Computed values

Q: What does HSE06 give for SrFeP₂O₇ in P2₁/c?
A: The calculated band gap is 4.23 eV.

Q: What does RPBE give for BaLa2In2S7 in Pbam?
A: The calculated band gap is 1.46 eV.

Task: estimate the HSE06 result for NiIrVS₄ in Imma.
Answer: calculated band gap 0.36 eV

Q: What does PBEsol give for CuBS₂ in P2₁ (ε_[001] = +1.5%, uniaxial)?
A: The calculated band gap is 0.88 eV.
As measured, CuBS2 (I-42d) has an optical gap of 3.61 eV (at an unstated temperature, by diffuse reflectance, on a powder).